At the r2SCAN meta-GGA level, tetragonal Pt3RhMg4 (P4/mmm) (remark: elastically unstable) shows a density of 10.7 g/cm³.

At the r²SCAN+rVV10 level, NiNSe (P21/c) shows a field gradient Vzz (Ni) of -3.96 ×10²¹ V/m², a field gradient's asymmetry (Ni) of 0.02, a quadrupole coupling size (Ni) of 15.5 MHz, a highest NQR line (Ni) of 7.76 MHz, a field gradient Vzz (N) of -11.4 ×10²¹ V/m² and a field gradient's asymmetry (N) of 0.00.

According to r²SCAN+U, orthorhombic NpNiPb2O8 (Cmmm) has a formation energy of -1.7 eV per atom.

At the r²SCAN+U level, rhombohedral IrFeMg2O6 (R3) shows a log moment slope with log volume of 0.38 and a hydrostatic bulk modulus of 181 GPa.

According to optB86b-vdW, rhombohedral Ga3B2P5 (R3m) (remark: doubtful: it includes the strain energy of another functional's geometry) has a formation energy of -0.2 eV per atom.

At the HSE12s level, hexagonal NiB (P63/mmc) shows a theoretical band gap of 0.0 eV. When NiB (Cmcm) is measured, the band gap is 0 eV (metallic, no gap).

At the r2SCAN meta-GGA level, Al2O3 (C2/m) shows a bulk over shear modulus of 2.57, a longitudinal sound speed of 8.40 km/s, a transverse sound speed of 4.25 km/s, a mean sound speed of 4.76 km/s, a Debye temperature of 638 K and a minimum lattice thermal conductivity of 1.9 W/(m K). Experiment gives Al2O3 (corundum, R-3c) a transverse speed of sound of 6.37 km/s. Experiment gives Al2O3 (phase not stated) a longitudinal speed of sound of 10.9 km/s and a Debye temperature of 1042 K (298 K, from elastic constants).

At the r2SCAN meta-GGA level, MgTh8S17 (C2/m) shows a mean Bader basin volume (Mg) of 5.5 Å³, a mean Bader basin volume (Th) of 20.3 Å³ and a mean Bader basin volume (S) of 27.3 Å³.

At the r2SCAN meta-GGA level, orthorhombic TaAgO3 (Pnma) shows an energy above hull of 0.0 meV/atom, a cohesive energy of 6.10 eV/atom, a density of 9.24 g/cm³ and a formation energy with spin-orbit coupling of -2.226 eV/atom. As measured, TaAgO3 (perovskite type) has a density of 9.244 g/cm³ (X-ray cell volume).

At the r2SCAN meta-GGA level, the (110) surface of tetragonal MoAl2O6 (P42/mnm) (terminated by O (out of 3 O) over 2 O (out of 3 O) and Al4Mo2O6) shows a surface energy of 0.8 J/m².

According to r²SCAN+U, tetragonal MnHfAs2O8 (I-4m2) (remark: without LO-TO splitting) has a highest zone-center phonon frequency of 927 cm⁻¹.

At the DFT-LDA level, tetragonal GaMn2Ta (P4/mmm) (+1.2% (001) biaxial strain) shows a density of states within about 0.2 eV of the Fermi level of 0.778 states/eV per atom, a mean Fermi velocity of 2.372 10⁵ m/s, a spin polarisation near the Fermi level of -66.08 %, a largest spin moment on one atom of 1.002 μB, a magnetocrystalline anisotropy (positive for an easy axis) of 0.232 meV/atom and a magnetocrystalline anisotropy per volume (positive for an easy axis) of 2.902 MJ/m³.

According to r2SCAN meta-GGA, orthorhombic MnVTa (Cmcm) has a states at Fermi level with spin-orbit coupling of 0.47 per eV per atom and a cohesive energy with spin-orbit coupling of 5.23 eV/atom.

According to HSE06 hybrid DFT, cubic PdErSb (F-43m) (remark: 4f levels left out) has a theoretical least direct gap of 1.32 eV and a theoretical band gap with spin-orbit coupling of 0.36 eV. In experiments on it, the band gap is 0.28 eV (polycrystal, Arrhenius slope of high-temperature resistivity).

At the r2SCAN meta-GGA level, monoclinic AgRhSr2 (P21/m) shows a unscreened plasma energy of free electrons of 2.13 eV, a least unscreened plasma energy over polarisations of 1.75 eV, a lowest plasmon of 5.72 eV, a plasmonic quality −ε1/ε2 at 633 nm of 0.08, a sunlight absorbed by an opaque piece of 47 % and a daylight through a 10 nm film of 33 %.

According to HSE06 with spin–orbit coupling, p-type carriers in orthorhombic Ba5P4 (Cmce) has a highest power factor over relaxation time (with a coefficient of at least 100 microvolt per K, 300 K) of 5.6 ×10¹⁰ W/(m K² s).

According to DFT (PBEsol), hexagonal MoN2 (P6422) has a highest zone-centre vibration of the computed cell of 1116 cm⁻¹.

According to r2SCAN meta-GGA, Pd8Au2P (Immm) has an absorption of a small sphere in water (400 to 700 nm) of 19 μm²/μm³ and an absorption of a small sphere in water (700 to 1350 nm) of 4.4 μm²/μm³.

According to r2SCAN meta-GGA, pyrochlore Hf2Gd2O7 has a rms displacement along one axis at 0 K (Gd) of 0.037 Å, a rms displacement along one axis at 0 K (Hf) of 0.028 Å and a rms displacement along one axis at 0 K (O) of 0.057 Å.

According to HSE06 hybrid DFT, orthorhombic AuPtRhSc (Pmmm) has a density of states within about 0.2 eV of the Fermi level of 0.530 states/eV per atom and a mean Fermi velocity of 4.662 10⁵ m/s.

According to DFT (PBEsol), tetragonal Zn2RhSc (I4/mmm) (remark: without LO-TO splitting) has a highest zone-center phonon frequency of 284 cm⁻¹.

According to r²SCAN with spin–orbit coupling, Cs5HI4 (I4) has a valence spin splitting of 0.00 meV and a conduction spin splitting of 0.00 meV.

At the r2SCAN meta-GGA level, monoclinic Y6C2PSe3 (C2/m) shows a width of hyperbolic range of 0.00 eV and a mean interband ε2 from 800 to 2500 nm of 0.74.

According to r²SCAN+rVV10, rhombohedral AgRb3S2 (R-3c) has an electrons per atom (filled shells, Rb 4p) of 6.0, a band centre from the valence band top (filled shells, Rb 4p) of -10.53 eV, an electrons per atom (filled shells, Ag 4d) of 9.8, a band centre from the valence band top (filled shells, Ag 4d) of -3.35 eV, an electrons per atom (filled shells, S 3p) of 5.3 and a band centre from the valence band top (filled shells, S 3p) of -0.80 eV.

According to r²SCAN+rVV10 with HSE06 band edges, an YPO4(100)/RbHoS2(0001) stack (remark: 4f levels left out) has a valence offset (film less substrate) of -6.27 eV and a conduction offset (film less substrate) of -1.55 eV.

According to r2SCAN meta-GGA, the (10-11) surface of Ba2CaPt7B2 (R-3m) (ending in half a plane of Ca over Pt) has an outer atoms move out from slab middle (Ca) of -0.27 Å.

At the MACE-MPA-0 (machine-learned potential) level, tetragonal GaRu3 (I4/mmm) shows a lowest optical phonon at the zone centre (negative if imaginary) of 44.24 cm⁻¹.

According to r2SCAN meta-GGA, orthorhombic SnCa2O4 (Pbam) (calculated at 600 K) has a lattice thermal conductivity of 5.5 W/(m K), an isotopically pure lattice thermal conductivity of 5.5 W/(m K), a lattice thermal conductivity in 100 nm grains of 4.2 W/(m K), a lattice thermal diffusivity of 1.8 mm²/s, an isochoric heat capacity of 2.99 MJ/(m³ K) and a heat capacity weighted anharmonic linewidth percent of frequency of 3.2.

According to r2SCAN meta-GGA, La4IrIn2 (C2/m) has an interband ε2 (0.5 eV) of 62, an interband ε2 (0.75 eV) of 46, an interband ε2 (1 eV) of 37, an interband ε2 (1.25 eV) of 27, an interband ε2 (1.5 eV) of 20 and an interband ε2 (2 eV) of 16.

According to r2SCAN meta-GGA, La3CuSnS7 (P63) has a strongest Raman line of 343 cm-1, a strongest Raman line percent of area of 41, a strongest Raman line efficiency of 2000 ×10⁻⁹ per cm per sr, a total Raman efficiency of 4900 ×10⁻⁹ per cm per sr and a mean electronic permittivity of 6.78.

At the LAK level, Mg2CdSe2Te (Cmc21) shows a mean electron effective mass of 0.20 electron masses.

According to BSE on r²SCAN, rhombohedral NHF6 (R3m) has a linear dichroism of the N K edge of 13.31 Mb and a depth of the N K edge's first peak under the conduction band by the Bethe-Salpeter equation of 7.3 eV.